Simulation summary

MnRh5Pt2 [I4/mmm]
functional: r2SCAN meta-GGA
magnetization M: 0.00 μB per atom

ScTaRh2 [P4/mmm]
functional: r2SCAN meta-GGA
λ_dip (reflectance): 390 nm
reflectance R(λ_dip): 42 %

C1b MnAuSn
functional: the learned potential PET-OMATPES, at its own relaxed structure and not DFT's
equilibrium volume predicted by a machine-learned interatomic potential: 21.26 A^3/atom
MLIP formation energy (MLIP-relaxed structures): -0.322 eV atom⁻¹
formation energy with respect to competing phases, with relaxations and energies from the same ML interatomic potential: -73 meV/atom

IrPCl2 [P3m1]
functional: HSE06 hybrid DFT
calculated energy band gap of an isolated layer: 3.72 eV

Sc2RhGa2 [C2/m]
functional: r2SCAN meta-GGA
width of the energy range where the principal components of Re ε differ in sign: 0.00 eV
⟨ε_2^inter⟩ (800–2500 nm): 33

Tl2YBiSe4 [P2/m]
functional: r2SCAN+rVV10
calculated band-gap energy: 0.70 eV

P2O2Te [P1]
functional: r2SCAN+rVV10
volume: 19.0 A^3/atom

Cu3Sn [Pm-3m]
functional: r2SCAN meta-GGA
absorption cross section per particle volume (C_abs/V) for a small sphere immersed in water, 400 to 700 nm: 24 μm²/μm³
absorption cross section per particle volume (C_abs/V) for a small sphere immersed in water, 700 to 1350 nm: 2.3 μm²/μm³

LaSe2Br2 [P-1]
functional: r2SCAN+rVV10
E_form: -1.54 eV atom⁻¹

orthorhombic MgGeN2 [Pna2_1]
functional: HSE06 hybrid DFT
calculated band-gap energy: 4.14 eV
measured: MgGeN2 (Pna21): band gap 4.28 eV (film, optical transmittance)

R-3m B6As(10-11) on F-43m InP(110)
functional: r2SCAN+rVV10 with HSE06 band edges
valence-band edge of B6As above that of InP: -0.367 eV
conduction-band edge of B6As above that of InP: 1.64 eV

CaTlInPbI6 [R3]
functional: HSE06 hybrid DFT
E_form: -1.06 eV atom⁻¹

Mg2MnGa3 [Cmcm]
functional: r2SCAN meta-GGA
d_NN(Mn–Ga): 2.54 Å
d_NN(Mg–Ga): 2.91 Å

Hf2TaB6 [P6/mmm]
functional: r2SCAN meta-GGA
bulk resistivity times mean free path along the axis where the product is largest: 10.2 ×10⁻¹⁶ Ω m²

Ba2BiHgO6 [Fm-3m]
functional: r2SCAN meta-GGA
spin polarization P of the electric current (P < 0 for minority spin): 0.00 %
minimum plasma frequency over all directions: 3.39 eV
ω_p (maximum over directions): 3.39 eV
resistivity scaling figure of merit ρ_0 × λ: 25.3 10⁻¹⁶ Ω m²
product of bulk resistivity and mean free path along the most favourable axis: 25.3 10⁻¹⁶ Ω m²
resistivity times electron mean free path along the axis where the product is largest: 25.3 10⁻¹⁶ Ω m²

LiAgAl2Te3Se [Cm]
functional: GGA-PBEsol
hole effective mass m_h* harmonically averaged over directions: 0.561 m_0
Voigt–Reuss–Hill shear modulus: 15.46 GPa
VRH Young's modulus: 41.26 GPa
maximum phonon frequency at Γ (simulation cell): 378.6 cm-1
ΔE_mix vs. I-42m LiAgAl2Se4 and I-42m LiAgAl2Te4: 6.787 meV/atom
polycrystalline Poisson's ratio ν (Hill average): 0.334

C16H16CdN6O8 [P-1], free carriers (electrons)
functional: HSE06 with spin–orbit coupling
remark: The electrons are so heavy that they may hop rather than move in bands, which the calculation assumes
thermopower S with 1e+18 carriers/cm³ at 900 K: -759 uV/K
thermopower S with 1e+19 carriers/cm³ at 900 K: -560 uV/K
thermopower S with 1e+20 carriers/cm³ at 900 K: -361 uV/K
thermopower S with 1e+21 carriers/cm³ at 900 K: -153 uV/K

Cu3Mg(OH)6Cl2 [P-3m1]
functional: B3LYP
E_form: -1.20 eV atom⁻¹

Cs2TiF7 [C2/c]
functional: r2SCAN meta-GGA
calculated smallest direct band-gap energy E_g,dir: 1.06 eV

Y3BiO3 [C2/m], O on the Bi site
functional: DD-RSH-CAM
(+/0) charge transition level above the VBM: 0.29 eV
(+/0) charge transition level below the CBM: 0.49 eV
(0/−) charge transition level above the VBM: 0.56 eV
(0/−) charge transition level below the CBM: 0.22 eV

Ca2Au5Zn5 [Pmmm]
functional: r2SCAN meta-GGA
DOS at the Fermi level: 0.37 per eV per atom

Rb2RuO2Cl4 [I4/mmm]
functional: r2SCAN+D3(BJ)
hole effective mass m_h* harmonically averaged over directions: 2.886 m_0

rhombohedral LaAlO3, Be_{i} migration, +2 charge state
functional: HSE06 hybrid DFT
barrier to long-range migration in three dimensions: 1.02 eV

CdZn2PBr3 [Pm]
functional: r2SCAN+rVV10
d_NN(Zn–P): 2.27 Å
d_NN(Zn–Br): 2.42 Å
d_NN(Cd–P): 2.46 Å